Mg$_{2}$InSbN$_{4}$ [Pmn2$_{1}$], $\mathrm{Mg_{In}}$ by r2SCAN with HSE06 band edges -> transition level above valence band (0/-1) 0.56 eV, transition level below conduction band (0/-1) 1.68 eV
amorphous La2O3, interstitial Li, mean over sites by HSE06 (remark: this method failed its lab check; a learned potential made the glass) -> transition level above valence band (+1/0) 4.11 eV, transition level below conduction band (+1/0) 0.64 eV
shcherbinaite (V$_{2}$O$_{5}$), $\mathrm{Ti_{V}}$ by HSE06 -> transition level above valence band (+2/+1) 1.35 eV, transition level below conduction band (+2/+1) 1.92 eV, transition level above valence band (+1/-1) 1.66 eV, transition level below conduction band (+1/-1) 1.60 eV
La$_{2}$MnRu$_{3}$As$_{4}$ [P-4m2] by r2SCAN -> density 8.225 g/cm³, mean distance to the nearest neighbour 2.637 Å, lattice constant a 4.330 Å, lattice constant c 10.07 Å, mean distance from the Ru site to its first shell of neighbours 2.493 Å
ZrIr$_{5}$ [Cmmm] by r2SCAN -> reflectance (450 nm) 61 %, reflectance (550 nm) 63 %, reflectance (633 nm) 65 %, reflectance (650 nm) 65 %
CrSe$_{2}$ [R3m] by HSE06 -> calculated least direct gap 0.71 eV; vs expt.: CrSe2 (1H (trigonal prismatic) monolayer, P63/mmc): band gap = 0.75 eV (monolayer, film, nanostructure, scanning tunneling spectroscopy)
La$_{8}$Si$_{3}$Te$_{4}$S [R-3m] by r2SCAN+rVV10 -> elastic constant (C11) 105 GPa, elastic constant (C12) 31.4 GPa, elastic constant (C13) 45.9 GPa, elastic constant (C33) 93.7 GPa, elastic constant (C44) 50.4 GPa, elastic constant (C14) -20.2 GPa
Y$_{6}$SnSb$_{2}$Te$_{3}$ [C2/m] by r2SCAN+rVV10 -> states at the Fermi level per eV per atom of its element (Y 4d) 0.52, states at the Fermi level per eV per atom of its element (Sn 5s) 0.003, states at the Fermi level per eV per atom of its element (Sn 5p) 0.11, states at the Fermi level per eV per atom of its element (Sb 5s) 0.003, states at the Fermi level per eV per atom of its element (Sb 5p) 0.076, states at the Fermi level per eV per atom of its element (Te 5s) 0.003
CsUTe2Cl [P21/m] by r2SCAN+rVV10 -> electron density of states mass 9.0 m_e, effective density of conduction states at 300 K 6.7e+20 per cm³, distance to the next conduction band of its spin 0.00 eV, hole mass 9.1 m_e, hole density of states mass 9.4 m_e, effective density of valence states at 300 K 7.2e+20 per cm³
SbSe$_{2}$ [C2/m], $\mathrm{Vac_{Se}}$, 4i site, fractional coordinates 0.39, 0, 0.93, growth regime where this defect forms most readily by r2SCAN+rVV10 with HSE06 band edges (remark: further charges may be stable) -> formation energy with Fermi level in mid gap 0.72 eV
Pr(NH$_{2}$SO$_{3}$)$_{3}$·2H$_{2}$O [P-1] by r2SCAN+rVV10 -> elastic constant (C24) -1.3 GPa, elastic constant (C25) 4.3 GPa, elastic constant (C26) -3.6 GPa, elastic constant (C34) -7.7 GPa, elastic constant (C35) 5.7 GPa, elastic constant (C36) -3.0 GPa
Sr3Ga2O6 [I4/mmm] by r2SCAN -> energy above hull 16 meV/atom, cohesive energy 5.20 eV/atom, density 5.53 g/cm³
LuYO$_{3}$ [C2] by r2SCAN -> bulk over shear modulus 2.23, longitudinal sound speed 5.90 km/s, transverse sound speed 3.12 km/s, mean sound speed 3.49 km/s, Debye temperature 427 K, minimum lattice thermal conductivity 1.1 W/(m K)
TiOF [Pmn2$_{1}$] by rev-vdW-DF2 (remark: the magnetic order is undecided) -> largest atomic moment 0.66 μB, magnetisation 0.34 T, size of the spin polarisation at Fermi level 100 %, lead of parallel spins over the best other order 2 meV per magnetic atom
PtO2 [P63mc], C on O's site, site 2b at 1/3 2/3 0.39 by r2SCAN+rVV10 with HSE06 band edges (remark: further charges may be stable) -> emission width at 300 K (hole capture at charge -1) 0.38 eV
Sc2NiCu [Fm-3m] by r2SCAN+rVV10 -> net moment 0.00 μB/atom